Laboratory data

composition, source, unit cell volume [Å³]
"K4V5CdClO15 (P4, Z = 1, diffraction)", measured, 441.2